Computed values

With r2SCAN+D3(BJ)-ATM, we obtain for the (010) face of double perovskite calcium magnesium tungstate (11.1 Å thin film) a surface electron affinity of 3.32 eV.
With r2SCAN+rVV10 shifted to the HSE06 gap, we obtain for C₁₂H₂₁NO₄ (P1) a static index of refraction (electronic only) of 1.57, an ε_inf of 2.45, an index of refraction at 589 nm of 1.58, an optical anisotropy Δn in the long-wavelength limit of 0.020, a birefringence at a wavelength of 589 nm of 0.021 and an Abbe number of 65.
When unstrained SrO2 (I4/mmm) is measured, the highest zone-centre phonon is 865 cm⁻¹ (powder, Raman). With GGA-PBEsol, we obtain for SrO₂ (strontium peroxide) (C2/c) ((001) plane strained biaxially by -2.25%) (remark: without LO-TO splitting) an ω_max(Γ) of 908 1/cm.
With r2SCAN+rVV10, we obtain for C₁₈H₁₄BrN₃O₂ (P1̄) a mean atomic volume of 9.8 A^3/atom.
Calculations on the interface between Ag and Ge(110) with r²SCAN yield an interface energy of 0.83 J/m2.
Calculations on CaMg4HgSi (P4/mmm) with r²SCAN yield a magnetization M of 0.00 μ_B/atom.
With r²SCAN, we obtain for V₃Nb₃Ge₂Si (P6̄2m) (external pressure of 10 GPa) a magnetization M of 0.41 μ_B/atom.
Calculations on BaEuAu₂ (Pmn2₁) with r²SCAN yield a zz component of the Ba electric-field-gradient tensor in its principal axis system of -6.88 ×10²¹ V/m², an asymmetry parameter of the electric field gradient at Ba of 0.72, a magnitude of the Ba quadrupole coupling constant of 39.3 MHz, a Ba NQR frequency ν_NQR (highest line) of 21.2 MHz, a zz component of the Eu electric-field-gradient tensor in its principal axis system of 7.43 ×10²¹ V/m² and an asymmetry parameter of the electric field gradient at Eu of 0.49.
With r²SCAN, we obtain for SrVO₂(PO₄) (P2₁/c) an axial strain ε_a (%) at a volume strain of 1% of 0.67, a per cent change in b-axis length for a unit-cell volume change of 1 per cent of 0.17 and a percentage lattice strain Δc/c at 1% volume dilatation of 0.16.
With r²SCAN, we obtain for Cs₃(B₁₂H₁₂)I (R3̄m) (300 K) a phonon frequency at 50% of cumulative κ_lat (grain size 100 nm) of 40 1/cm.
With GGA-PBEsol, we obtain for Ag2Te2S (C2/m) a lowest Γ-point phonon frequency excluding acoustic modes (imaginary reported as negative) of 27.97 1/cm.
With Boltzmann equation in r2SCAN, we obtain for Cu2ZnSiS4 (Pc) a coherence fraction κ_C/(κ_P + κ_C) at 300 K from r2SCAN BTE calculations of 2.00 %, a ratio of maximum to minimum directional lattice thermal conductivity at 300 K from the Boltzmann transport equation with the r2SCAN functional of 1.18, a r2SCAN BTE phonon thermal conductivity κ_ph in the direction of poorest heat conduction at 300 K of 5.69 W m⁻¹ K⁻¹, an average phonon linewidth-to-frequency ratio at 300 K from the Boltzmann transport equation with r2SCAN of 2.60 % and a r2SCAN direction-averaged lattice thermal conductivity κ_L at 300 K of 6.09 W m⁻¹ K⁻¹.
With r²SCAN, we obtain for ScNbO4 (Pnc2) an rms atomic displacement of scandium per Cartesian direction at 0 K of 0.041 Å, an rms atomic displacement of niobium per Cartesian direction at 0 K of 0.032 Å and an rms atomic displacement of oxygen per Cartesian direction at 0 K of 0.055 Å.
With r2SCAN+rVV10, we obtain for ScSiTe3 (P-31m) a hole effective mass (harmonic mean over directions) of 0.301 m_0.
Calculations on La6Cu8P8O3 (C222) with r²SCAN yield a 5d-projected electron count per La site in the occupied bands of 1.8, an occupied La 5d band centre relative to E_F of -3.78 eV, a 4f-projected electron count per La site in the occupied bands of 0.2, an occupied La 4f band centre relative to E_F of -2.77 eV, a 3d-projected electron count per Cu site in the occupied bands of 9.7 and an occupied Cu 3d band centre relative to E_F of -3.59 eV.
Calculations on KFe₃(SO₄)₂(OH)₆ (R3̄m) with r2SCAN+U and HSE06 yield a static ε_r of 8.0.
With GGA-PBEsol, we obtain for RhCu₂Al (I4/mmm) a lowest Γ-point phonon frequency excluding acoustic modes (imaginary reported as negative) of 159.5 1/cm.
With r²SCAN, we obtain for RhZn3 (I4/mmm) a product of resistivity and electron mean free path along the least favourable axis of 12.0 ×10⁻¹⁶ Ω m².
With r2SCAN+U, we obtain for cubic rubidium hexafluoromanganate(IV) a C11 of 32.8 GPa, a C12 of 15.2 GPa and a C44 of 9.9 GPa.
With r2SCAN+rVV10, we obtain for KLiPuBr₆ (P3̄1c) a magnetization M of 0.44 μ_B/atom.
Calculations on CaGe₂ (calcium digermanide) (P3̄m1) with r²SCAN yield a Ge–Ge nearest-neighbor distance of 2.52 Å and a Ca–Ge nearest-neighbor distance of 3.02 Å.
Calculations on In₃AsS₃ (Cm) (300 K) with r2SCAN+rVV10 yield a lattice thermal conductivity along the a axis of 2.2 W m⁻¹ K⁻¹, a κ_L,b of 3.7 W m⁻¹ K⁻¹ and a c-axis lattice thermal conductivity of 1.7 W m⁻¹ K⁻¹.
Calculations on C₆H₁₈Cr₂N₁₂ (R3̄) (under uniaxial strain of -1.6% in the [11̄00] direction) with PBEsol+DMFT yield a maximum dynamically screened moment of a d shell in the paramagnetic state of 3.099 Bohr magnetons and a largest instantaneous d-shell magnetic moment of 3.255 Bohr magnetons.
With r²SCAN, we obtain for Sr10O(PO4)6 (P3) a powder d_eff of 0.84 pm/V, a maximum second-order NLO coefficient d for co-polarized fundamental and SH waves of 1.36 pm/V and a Miller's delta of 0.150 pm/V.
Calculations on indium replacing cadmium in CuCdGaS₃ (Cm) with HSE yield a (+/0) level relative to the valence band maximum of 1.39 eV and a (+/0) level's depth below the conduction band minimum of 0.02 eV.
Calculations on ThSnCl₆ (P3̄1c) with r2SCAN+rVV10 yield a m_e* (DOS) of 10 m_0, a CB effective density of states at 300 K of 8.2e+20 cm⁻³, a ΔE to next CB of 0.00 eV, a hole effective mass of 0.85 m_0, a density of states effective mass of holes of 0.82 m_0 and an effective DOS N_v (T = 300 K) of 1.8e+19 cm⁻³.
With r²SCAN, we obtain for La₂Ir₄SnSb₃ (P4̄m2) an Ir–Sb nearest-neighbor distance of 2.57 Å, an Ir–Sn nearest-neighbor distance of 2.64 Å and a La–Sb nearest-neighbor distance of 3.40 Å.
Calculations on BaGa₄Sb₂O₁₂ (I4/m) with r²SCAN yield a shear modulus of 36.7 GPa, a modulus of elasticity in tension of 102 GPa, a Poisson ratio (ν) of 0.39, a density of 6.17 g cm⁻³, a bulk modulus (K) of 149 GPa and a universal anisotropy index A^U of 42.
With r²SCAN, we obtain for Fe2Rh (P-3m1) a reflectivity (450 nm) of 55 %, a reflectivity (550 nm) of 54 %, a reflectivity (633 nm) of 59 % and a reflectivity (650 nm) of 58 %.
Calculations on C₂₀H₁₆Br₂ (P1̄) (under biaxial strain of +1.6% in the (001) plane, other dimensions fixed) with rVV10 yield a strain energy of 0.416 meV per atom and a half-trace of the in-plane stress tensor (compression negative) of 0.377 GPa.
Calculations on VTe3 (Cmcm) with r2SCAN+rVV10 yield a 3d-projected electron count per V site in the occupied bands of 4.0, an occupied V 3d band centre relative to E_F of -1.74 eV, a 5s-projected electron count per Te site in the occupied bands of 1.9, an occupied Te 5s band centre relative to E_F of -11.36 eV, a 5p-projected electron count per Te site in the occupied bands of 4.2 and an occupied Te 5p band centre relative to E_F of -3.11 eV.
Calculations on I vacancy in alpha-BeI2 (Ibam) (in equilibrium with the phases into which the crystal would decompose) with r2SCAN+rVV10 with HSE06 band edges yield an E_form at the VBM (q = +1) of -0.39 eV, an E_form at the VBM (q = 0) of 2.02 eV and an E_form at the VBM (q = -1) of 5.39 eV.